Simulation summary

InGaP2 (indium gallium phosphide) [No. 156], under uniaxial strain of +3.6% in the [0001] direction, other dimensions fixed
functional: GFN1-xTB (tight binding)
energy relative to the unstrained structure: 13.59 meV/atom
tension-positive uniaxial stress: 4.850 GPa

MoSSe [No. 164], atomically thin sheet, N = 5 layers
functional: PET-OMat-S+D3(BJ) (machine-learned potential)
cleaving energy: 0.54 J/m^2

half-Heusler ScNiSb, biaxially strained by +2.25% in the (001) plane
functional: DFT (PBEsol)
lowest zone-center optical phonon frequency (negative if imaginary): 188.8 1/cm
κl,avg (300 K): 11.57 W m-1 K-1
phonon thermal conductivity κph in the plane normal to c at 300 K: 10.95 W m-1 K-1
κL along the c axis at 300 K: 12.82 W m-1 K-1
mean phonon thermal conductivity κph at 300 K, excluding phonon-isotope scattering: 11.93 W m-1 K-1
measured: unstrained ScNiSb (F-43m): thermal conductivity = 8.1 W/(m K) (295 K, measured total)

CdAs2O6 [P-31m], at 3 GPa
functional: DFT (PBEsol)
remark: without LO-TO splitting
top zone-centre optical mode: 734 1/cm

PbCuScS3 (lead copper scandium sulfide) [No. 63]
functional: DD-r²SCANH with spin-orbit coupling
calculated band-gap energy: 1.68 eV

Cd2TeS [No. 8]
functional: DFT (PBE)
hole effective mass mh* harmonically averaged over directions: 0.188 m_e
mixing energy relative to CdS and CdTe in the P63mc structure: 39.56 meV/atom

A15 V3Co, at the lattice parameters of V3Ir
functional: MACE-MPA-0 (machine-learned potential)
lowest zone-center optical phonon frequency (negative if imaginary): -29.46 1/cm

NiIr3 intermetallic [No. 123]
functional: DFT (PBEsol)
electrical resistivity at 300 K: 7.7 micro-ohm cm

TiBeSi (titanium beryllium silicide) [No. 194]
functional: r2SCAN meta-GGA
calculated density: 3.74 g/cm^3
energy relative to competing phases: 36 meV/atom
atomization energy per atom: 4.94 eV atom⁻¹
Fermi-level density of states: 0.24 per eV per atom

Eu2ScTaO6 (europium scandium tantalum oxide) [No. 14]
functional: DFT (PBE)
E_form: -3.17 eV atom⁻¹

γ-titanium aluminide, at 2 GPa
functional: r2SCAN meta-GGA
in-plane ρ0 × λ (⊥ c): 8.421 10⁻¹⁶ Ω m²
ρλ figure of merit for c-axis transport: 10.59 10⁻¹⁶ Ω m²

Mo2TcB2 [P4/mbm]
functional: r2SCAN meta-GGA
E_form: -0.39 eV atom⁻¹